## Zn₅AuPt₂ (I4/mmm, tetragonal)
DFT-r2SCAN results
average volume per atom: 14.6 A^3/atom

## CdNaCsS₂ (I-4m2, tetragonal)
r²SCAN+rVV10 results
average volume per atom: 27.3 A^3/atom

## VLiF₆ (C2/m, monoclinic)
DFT-PBEsol results
mean electronic dielectric constant ε_∞: 2.421
long-wavelength refractive index n_∞ averaged over polarisation directions: 1.556

## ordered RbGaSi₀.₅Ge₀.₅ (P-6m2, hexagonal), +1% (0001) biaxial strain
DFT-PBEsol results
remark: without LO-TO splitting
ω_max(Γ): 340 cm-1

## Al₃FeHf₃Si₂ (P-62m, hexagonal)
DFT-r2SCAN results
G: 87.6 GPa
Young's modulus: 217 GPa
Poisson ratio: 0.24
mass density: 8.38 g/cc
hydrostatic bulk modulus: 139 GPa
universal elastic anisotropy (A_U): 0.42

## CeZnAsN (R-3m)
DFT-r2SCAN results
electric field gradient V_zz at Zn: 2.75 ×10²¹ V/m²
electric field gradient asymmetry η at the zinc nucleus: 0.00
abs(C_Q) for Zn: 8.12 MHz
Zn NQR frequency ν_NQR (highest line): 2.44 MHz
electric field gradient V_zz at As: 2.51 ×10²¹ V/m²
electric field gradient asymmetry η at the arsenic nucleus: 0.00

## ordered Ge₀.₅Si₀.₅O₂ (Pmmm, orthorhombic), S on the O site (next to 3 Ge), sublattice concentration 1/32
mBEEF results
remark: doubtful: it includes the strain energy of another functional's geometry
ΔE_sub: 6.92 eV

## WSeS/MoSe₂ vdW heterojunction
r²SCAN+rVV10 with HSE06 band edges results
electron barrier from MoSe₂ into WSeS: -0.155 eV

## Cr₅NiS₈ (P2/m, monoclinic), at T = 300 K
DFT-r2SCAN results
remark: metallic, and in good metals electrons carry most of the heat; the lattice part leaves out scattering by electrons, so may be too high
κ_L along a: 5.1 W/(m K)
b-axis lattice thermal conductivity: 6.7 W/(m K)
phonon thermal conductivity parallel to c: 3.7 W/(m K)

## full-Heusler GaCo₂Fe(110), d_slab = 6.0 Å
DFT-PBEsol results
specific surface energy: 2.38 J m-2

## WGaCoO₆ (P4₂nm, tetragonal)
r²SCAN+U shifted to the HSE06 gap results
n_∞: 2.39
optical dielectric constant: 5.72
real part of the complex refractive index at 589 nm: 2.51
long-wavelength refractive-index anisotropy: 0.140
birefringence value (Δn) at λ = 589 nm: 0.150
Abbe's number: 15

## C₁₅H₁₀O₂ (P-1, triclinic)
r²SCAN-L results
remark: doubtful
m_e*: 3.65 m_e

## Bi₃Ni₂ (R-3c, rhombohedral)
DFT-r2SCAN results
compression modulus: 83 GPa

## Zn2SnSiP4 (I-4)
rVV10+U results
hole effective mass (harmonic mean over directions): 0.222 m_e

## NiV₂O₆ (nickel(II) metavanadate) (C2/m, monoclinic)
r²SCAN+U results
AFM–PM transition temperature T_N: 8.2 K
magnetic transition temperature from mean-field theory (MFT): 13 K
T_CW: 11 K
energy width of the spin-wave spectrum: 6.1 meV
maximum spin-wave velocity: 0.49 km/s
slowest magnon speed: 0.30 km/s
measured: NiV2O6 (P-1): Néel temperature = 16.4 K, Curie-Weiss temperature = 6.8 K (for Ni, from a Curie–Weiss fit, on a polycrystal)

## IrSF (R3m, rhombohedral), Sb on the S site, sublattice concentration 1/16
SevenNet-l3i5+D3(BJ) (machine-learned potential) results
ΔE_sub: 0.93 eV

## Al₂Mg₂Po₅ (P-3m1, trigonal)
r²SCAN+rVV10 results
Al 3p orbital occupancy per atom: 1.8
band center ε_3p − E_VBM of occupied Al states: -4.78 eV
Po 6p orbital occupancy per atom: 4.7
band center ε_6p − E_VBM of occupied Po states: -2.49 eV

## BiSrO₂I (Cmcm, orthorhombic), p-type transport
HSE06 + SOC results
thermopower at room temperature for a doping level of 1e+18 cm⁻³: 672 μV/K
thermopower at room temperature for a doping level of 1e+19 cm⁻³: 474 μV/K
thermopower at room temperature for a doping level of 1e+20 cm⁻³: 284 μV/K
thermopower at room temperature for a doping level of 1e+21 cm⁻³: 128 μV/K

## CsPb2NpCl8 (P-1)
r²SCAN+rVV10 results
enthalpy of formation: -1.88 eV atom⁻¹

## NbLa₃O₇(101) (Cmcm, orthorhombic), a half layer of O termination above O and O
DFT-r2SCAN results
theoretical surface electronic gap: 3.35 eV

## joséite-A (Bi₄TeS₂)
Meep, on r²SCAN+D4 results
polarization extinction ratio (PER) of the wire grid at 248 nm: 19.6 dB
wire-grid polarizer transmittance at 248 nm: 48 %

## theta-Al2O3 (C2/m), Mg on Al's site next to a vacancy of Al
DFT-r2SCAN results
remark: the host may rearrange around Mg_Al–v_Al(+1); Mg_Al–v_Al can rearrange into a lower defect
metastable (+/0) donor level above the valence band: 0.04 eV

## CeMnAs₂O₈ (I-4m2, tetragonal)
r²SCAN + SOC results
magnetic anisotropy energy density: 0.057 MJ/m³
E_MCA: 0.055 meV per magnetic atom

## TlCl₂ (I4₁/a, tetragonal)
r²SCAN+rVV10 results
electric field gradient V_zz at Cl: 20.3 ×10²¹ V/m²
electric field gradient asymmetry η at the chlorine nucleus: 0.10
abs(C_Q) for Cl: 40.1 MHz
Cl NQR frequency ν_NQR (highest line): 20.1 MHz

## Bi3Te4 (R-3m)
r²SCAN+rVV10 results
average volume per atom: 34.5 A^3/atom

## alpha-plumbous oxide, -1% axial strain in the [100] direction
DFT (LDA) results
E_strain: 0.057 meV/atom
uniaxial stress σ (positive in tension): -0.097 GPa

## Cr2TaNbC4 (Cmmm)
DFT-r2SCAN results
DOS near E_F (about ±0.4 eV): 0.294 states/eV per atom
spin polarization around the Fermi energy: 35.90 %
largest on-site spin moment: 2.404 Bohr magnetons
energy difference ΔE with respect to the P2/m ordered configuration: 10.76 meV/atom

## AlSe (aluminium monoselenide) (P6₃mc, hexagonal)
r²SCAN+rVV10 results
band gap pressure coefficient: -175 meV/GPa
theoretical bandgap volume deformation potential α_V: 4.56 eV
theoretical slope of the minimum direct gap vs. ln(V/V_0): -0.08 eV
hydrostatic bulk modulus: 26.0 GPa

## PtPd₂Ca₂ (C2/c, monoclinic)
DFT-r2SCAN results
imaginary part of the interband dielectric function at 3 eV: 11
imaginary part of the interband dielectric function at 5 eV: 7.0

## ZnK₂GeTe₄ (I-42m, tetragonal)
r²SCAN+rVV10 results
electric field gradient V_zz at Te: 51.0 ×10²¹ V/m²
electric field gradient asymmetry η at the tellurium nucleus: 0.59

## Al₇Zn₂Ti₂ (C2/m, monoclinic)
DFT-r2SCAN results
plasma frequency: 4.23 eV
root-mean-square Fermi velocity: 5.78 ×10⁵ m/s
figure of merit ρ_0λ: 17.5 ×10⁻¹⁶ Ω m²
minimum unscreened plasma frequency: 2.99 eV
maximum plasma frequency: 4.81 eV
product of bulk resistivity and mean free path (ρ_0λ) along the optimal axis: 12.8 ×10⁻¹⁶ Ω m²

## Zr5CN4 (R-3m)
DFT-r2SCAN results
stiffness coefficient c11: 464 GPa
stiffness coefficient c12: 141 GPa
stiffness coefficient c13: 162 GPa
stiffness coefficient c33: 442 GPa
stiffness coefficient c44: 184 GPa
stiffness coefficient c14: 31.7 GPa